Formula  Space group  System  experimental value  Theory  Remark  Formation enthalpy [eV/atom]
CsLi2FeF6  I4mm  -  -  r2SCAN+U  -  -2.89
Pt5AgP  P4/mmm  -  -  DFT-r2SCAN  -  -0.22
famatinite (Cu3SbS4)  -  -  formation enthalpy = -0.321 eV/atom (powder, 298 K, EMF)  DFT-HSE06  -  -0.33
VMoC  R3m  -  -  WC  doubtful: it includes the strain energy of another functional's geometry  -0.28
W3Re  P4_2/mmc  -  -  DFT-PBEsol  -  0.13
CsBaPtAu  F-43m  -  -  r2SCANh  -  -0.43
Li2Ga2O(BO3)2  Ama2  -  -  DFT-r2SCAN  -  -2.35
Ag5Cl7  P-1  -  -  DFT-HSE06  -  -0.48
GdAl2  P6_3/mmc  -  -  DFT-r2SCAN  -  -0.55
Rb2AgRhI6  I4/m  no spin  -  r2SCAN+rVV10  -  -0.84
KAlSe2  C2/c  -  -  r2SCANh  -  -1.39
CoAsS  Pmn21  -  -  DFT-r2SCAN  -  -0.48
HgPd2F6  R3  -  -  DFT-r2SCAN  -  -1.41
Zn2TcO4  Imm2  -  -  DFT-r2SCAN  -  -1.63
MgCl2  P4_2/mnm  -  MgCl2 (hexagonal, R-3m): formation enthalpy = -641.3 kJ/mol, or -2.216 eV/atom (298 K)  DFT-r2SCAN  -  -2.14
NaAsCO  R3m  -  -  MS2  -  -0.34
Zr3Mo2Si3  P6_3/mcm  -  -  DFT-r2SCAN  -  -0.74
Al(IO3)3  P63  -  -  DFT-r2SCAN  -  -0.86
NiMn2VO6  P1  -  -  r2SCAN+rVV10  -  -2.11
Pt3Ga3Sn4  Im-3m  -  -  DFT-r2SCAN  -  -0.31
Yb2LuCuSe4  Cmc21  -  -  r2SCAN+rVV10  -  -1.81
Hf2CN  R-3m  -  -  PET-OMat-S (machine-learned potential)  -  -1.47
Pr2Co3Ge5  Ibam  -  -  DFT-PBE  -  -0.57
triclinic Mg2B2O5  -  -  -  DFT-PBE  -  -2.62